Computed values

formula; space group; method; volume [Å^3/atom]; measured
rhombohedral In₃SnGe₂Sb₃; R3; DFT-r2SCAN; 27.1; -
tetragonal Mg₆RhAg; I4/mmm; DFT-r2SCAN; 19.2; -
β-ammonium carbamate (NH₄CH₂O₂N); -; r2SCAN+rVV10; 7.6; volume 7.86 Å³/atom (diffraction)
orthorhombic Ba₂CaAs₂; Ibam; DFT-PBEsol; 34.8; -